When tetragonal Au4Pd3 in I4/mmm is calculated with PBEsol+DMFT, the coefficient of the T-linear term in the electronic heat capacity is 5.194 mJ/(mol K²).
We ran r2SCAN on tetragonal ZrIr4Ga3 in P4/mmm and found that its energy above hull (E_hull) is 43 meV per atom, its cohesion energy is 5.98 eV/atom, its electronic density of states at the Fermi level N(EF) is 0.29 per eV per atom, its γ_band is 5.52 mJ/(mol K²), its mass density is 14.98 g/cm3 and its formation energy per atom including spin-orbit coupling is -0.616 eV/atom.
When monoclinic Zr6C3O2 in C2/m is calculated with r2SCAN, the energy above hull (E_hull) is 0.0 meV per atom, the cohesion energy is 7.38 eV/atom, the electronic density of states at the Fermi level N(EF) is 0.27 per eV per atom, the γ_band is 6.9 mJ/(mol K²) and the mass density is 6.74 g/cm3.
We ran r2SCAN on tetragonal Sr2Pt4AgGa3 in P-4m2 and found that its energy above hull (E_hull) is 42 meV per atom, its cohesion energy is 4.58 eV/atom, its electronic density of states at the Fermi level N(EF) is 0.43 per eV per atom, its γ_band is 10.2 mJ/(mol K²), its mass density is 10.63 g/cm3 and its formation energy per atom including spin-orbit coupling is -0.780 eV/atom.
We ran PBEsol+DMFT on NbAs2 in C2/m and found that its coefficient of the T-linear term in the electronic heat capacity is 0.549 mJ/(mol K²). In experiments on it, the Sommerfeld coefficient is 0.45 mJ/(mol K²) (from the specific heat, on a single crystal).
When ZrTaFe in Amm2 is calculated with r2SCAN, the energy above hull (E_hull) is 67 meV per atom, the cohesion energy is 6.14 eV/atom, the electronic density of states at the Fermi level N(EF) is 0.71 per eV per atom, the γ_band is 5.01 mJ/(mol K²), the mass density is 10.39 g/cm3 and the formation energy per atom including spin-orbit coupling is -0.041 eV/atom.
When tetragonal LaFeB in P4/nmm is calculated with r²SCAN+rVV10, the energy above hull (E_hull) is 42 meV per atom, the cohesion energy is 5.38 eV/atom, the electronic density of states at the Fermi level N(EF) is 0.33 per eV per atom, the γ_band is 2.31 mJ/(mol K²) and the mass density is 6.23 g/cm3.
We ran r2SCAN on monoclinic CaMgAg in C2/m and found that its energy above hull (E_hull) is 29 meV per atom, its cohesion energy is 2.46 eV/atom, its electronic density of states at the Fermi level N(EF) is 0.52 per eV per atom, its γ_band is 3.66 mJ/(mol K²) and its mass density is 3.75 g/cm3.
When LaMoNAs in P4/nmm is calculated with PBEsol+DMFT, the coefficient of the T-linear term in the electronic heat capacity is 7.240 mJ/(mol K²).
When tetragonal Y2Ni3PtGe4 in P-4m2 is calculated with r2SCAN, the energy above hull (E_hull) is 3 meV per atom, the cohesion energy is 5.12 eV/atom, the electronic density of states at the Fermi level N(EF) is 0.42 per eV per atom, the γ_band is 9.9 mJ/(mol K²), the mass density is 8.56 g/cm3 and the formation energy per atom including spin-orbit coupling is -0.775 eV/atom.
We ran r2SCAN on orthorhombic RbInO in Cmcm and found that its energy above hull (E_hull) is 22 meV per atom, its cohesion energy is 3.22 eV/atom, its electronic density of states at the Fermi level N(EF) is 0.08 per eV per atom, its γ_band is 0.57 mJ/(mol K²) and its mass density is 5.40 g/cm3.
When orthorhombic BeCN2 in Cmc2_1 is calculated with r²SCAN, harmonic, at constant volume, the harmonic vibrational heat capacity at 298 K calculated with r2SCAN is 42.8 J/(mol K).
When non-crystalline Hf0.48Nb0.22La0.2Ba0.1O1.91 is calculated with r²SCAN+rVV10 (remark: a learned potential made the glass), the phonon entropy at room temperature is 2.68 k_B per atom and the zero-point vibrational energy is 63.4 meV per atom.
When orthorhombic BaAu5In2 in Immm is calculated with r2SCAN, the energy above hull (E_hull) is 52 meV per atom, the cohesion energy is 3.43 eV/atom, the electronic density of states at the Fermi level N(EF) is 0.35 per eV per atom, the γ_band is 6.48 mJ/(mol K²), the mass density is 11.92 g/cm3 and the formation energy per atom including spin-orbit coupling is -0.433 eV/atom.
We ran r2SCAN on monoclinic BaIn2Si3O10 in P2_1/m and found that its vib. entropy (50 K) is 21 J/(mol K), its vib. entropy (100 K) is 75 J/(mol K), its vib. entropy (200 K) is 189 J/(mol K), its vib. entropy (298 K) is 286 J/(mol K), its vib. entropy (600 K) is 507 J/(mol K) and its vib. entropy (1000 K) is 696 J/(mol K).
We ran PBEsol+DMFT on tetragonal CaTi2Ga4 in I4/mmm and found that its coefficient of the T-linear term in the electronic heat capacity is 20.300 mJ/(mol K²).